Computed values

We ran r2SCAN+U on Co₂MgO₈V₂ (space group #12) and found that its C_V,m at 50 K is 23 J/(mol K), its C_V,m at 100 K is 88 J/(mol K), its C_V,m at 200 K is 187 J/(mol K), its C_V,m at 298 K is 239 J/(mol K), its C_V,m at 600 K is 296 J/(mol K) and its C_V,m at 1000 K is 313 J/(mol K).
We ran DFT-r2SCAN on L12 AuCu₃ and found that its C_V,m at 50 K is 34.4 J/(mol K), its C_V,m at 100 K is 70.4 J/(mol K), its C_V,m at 200 K is 90.8 J/(mol K), its C_V,m at 298 K is 95.6 J/(mol K), its C_V,m at 600 K is 98.8 J/(mol K) and its C_V,m at 1000 K is 99.2 J/(mol K). As measured, it has a heat capacity of 24.5 J/(mol K) for Cu0.75Au0.25 (298.15 K, isothermal calorimetry).
We ran DFT-r2SCAN on W3Ni3C (space group Fd-3m) and found that its C_V,m at 50 K is 37.1 J/(mol K), its C_V,m at 100 K is 89.6 J/(mol K), its C_V,m at 200 K is 135.1 J/(mol K), its C_V,m at 298 K is 152.6 J/(mol K), its C_V,m at 600 K is 168.0 J/(mol K) and its C_V,m at 1000 K is 172.2 J/(mol K).
We ran r2SCAN+U on Ca₂O₆WZr (space group #14) and found that its C_V,m at 50 K is 27 J/(mol K), its C_V,m at 100 K is 85 J/(mol K), its C_V,m at 200 K is 162 J/(mol K), its C_V,m at 298 K is 199 J/(mol K), its C_V,m at 600 K is 234 J/(mol K) and its C_V,m at 1000 K is 244 J/(mol K).
We ran DFT-r2SCAN on Cu₂GaO₇Sr₂Tb (space group #46) and found that its C_V,m at 50 K is 52 J/(mol K), its C_V,m at 100 K is 131 J/(mol K), its C_V,m at 200 K is 225 J/(mol K), its C_V,m at 298 K is 266 J/(mol K), its C_V,m at 600 K is 307 J/(mol K) and its C_V,m at 1000 K is 317 J/(mol K).
When rubidium hydrogen sulfate (RbHSO₄) (space group #14) is calculated with DFT-r2SCAN, the C_V,m at 50 K is 43.4 J/(mol K), the C_V,m at 100 K is 64.4 J/(mol K), the C_V,m at 200 K is 88.2 J/(mol K), the C_V,m at 298 K is 106.4 J/(mol K), the C_V,m at 600 K is 140.0 J/(mol K) and the C_V,m at 1000 K is 156.8 J/(mol K).
When P₂S₆Ti (space group #43) is calculated with DFT-r2SCAN, the C_V,m at 50 K is 45.9 J/(mol K), the C_V,m at 100 K is 99.0 J/(mol K), the C_V,m at 200 K is 159.3 J/(mol K), the C_V,m at 298 K is 187.2 J/(mol K), the C_V,m at 600 K is 213.3 J/(mol K) and the C_V,m at 1000 K is 220.5 J/(mol K).
We ran r2SCAN+rVV10 on MnNa₂Te₂ (space group #72) and found that its C_V,m at 50 K is 56.0 J/(mol K), its C_V,m at 100 K is 96.0 J/(mol K), its C_V,m at 200 K is 116.0 J/(mol K), its C_V,m at 298 K is 120.5 J/(mol K), its C_V,m at 600 K is 123.5 J/(mol K) and its C_V,m at 1000 K is 124.5 J/(mol K).
We ran DFT-r2SCAN on ordered Sr₀.₅Ca₀.₅Ga₂O₄ (space group #44) and found that its C_V,m at 50 K is 27.3 J/(mol K), its C_V,m at 100 K is 63.7 J/(mol K), its C_V,m at 200 K is 108.5 J/(mol K), its C_V,m at 298 K is 133.7 J/(mol K), its C_V,m at 600 K is 161.7 J/(mol K) and its C_V,m at 1000 K is 169.4 J/(mol K).
We ran DFT-r2SCAN on CrB-type vanadium monoboride (VB) and found that its C_V,m at 50 K is 0.8 J/(mol K), its C_V,m at 100 K is 6.8 J/(mol K), its C_V,m at 200 K is 22.4 J/(mol K), its C_V,m at 298 K is 32.6 J/(mol K), its C_V,m at 600 K is 44.2 J/(mol K) and its C_V,m at 1000 K is 47.8 J/(mol K). When it is measured, the heat capacity is 36.02 J/(mol K) (298 K).
When NPSr₂Zn (space group #11) is calculated with DFT-r2SCAN, the C_V,m at 50 K is 32.5 J/(mol K), the C_V,m at 100 K is 71.0 J/(mol K), the C_V,m at 200 K is 102.0 J/(mol K), the C_V,m at 298 K is 112.5 J/(mol K), the C_V,m at 600 K is 121.5 J/(mol K) and the C_V,m at 1000 K is 123.5 J/(mol K).
When ordered Ga₀.₅Al₀.₅Sb (space group #122) is calculated with r2SCAN+rVV10, the C_V,m at 50 K is 16.6 J/(mol K), the C_V,m at 100 K is 30.6 J/(mol K), the C_V,m at 200 K is 42.8 J/(mol K), the C_V,m at 298 K is 46.4 J/(mol K), the C_V,m at 600 K is 49.0 J/(mol K) and the C_V,m at 1000 K is 49.6 J/(mol K).